Simulation summary

At the r2SCAN level, Sr2Mg3S5 (I4/mmm) shows a ΔHf of -1.73 eV atom⁻¹. At the HSE06 level, cubic BP shows a ΔHf of -0.49 eV atom⁻¹. In the lab, it shows a formation enthalpy of -115 kJ/mol (from β-rhombohedral boron and white phosphorus, at 298 K, by fluorine combustion calorimetry).